Sr₂GaSnN (P2₁/m) by HSE => calculated minimum direct band gap 0.92 eV, calculated fundamental gap including spin–orbit effects 0.12 eV, calculated lowest direct energy gap with spin–orbit effects 0.93 eV
Cu3TaTe4 (P-43m) by GW (G0W0 from r2SCAN) => calculated minimum direct band gap 2.18 eV, Z_VBM 0.74, Z_CBM 0.75, calculated fundamental gap including spin–orbit effects 1.64 eV, calculated lowest direct energy gap with spin–orbit effects 2.17 eV
Tl2Bi2US6 (C2/m) by HSE => calculated minimum direct band gap 2.24 eV
CsCl-type sodium fluoride by HSE => calculated minimum direct band gap 8.68 eV; vs experiment: NaF (Fm-3m): band gap 11.5 eV
NaPrS2 (R-3m) by r²SCAN (remark: 4f levels left out) => calculated minimum direct band gap 3.07 eV
K₃Nb₂AsSe₁₁ (Cc) by B3LYP (remark: it relaxed far from the starting structure) => calculated minimum direct band gap 2.49 eV
Hf2GeO6 (C2/c) by r²SCAN => calculated minimum direct band gap 4.85 eV
gallium antimonide (GaSb) by r2SCAN+rVV10 => calculated minimum direct band gap 0.51 eV, calculated fundamental gap including spin–orbit effects 0.30 eV; vs experiment: band gap 0.81 eV (zincblende, 4 K)
K₂WBr₆ (I4/m) by HSE => calculated minimum direct band gap 1.28 eV
PbPuF₆ (R3̄m) by HSE => calculated minimum direct band gap 3.84 eV
KDyTe2 (R-3m) by HSE (remark: 4f levels left out) => calculated minimum direct band gap 2.97 eV
Sr₃MgGe₂ (Ibam) by HSE => calculated minimum direct band gap 0.86 eV, calculated fundamental gap including spin–orbit effects 0.86 eV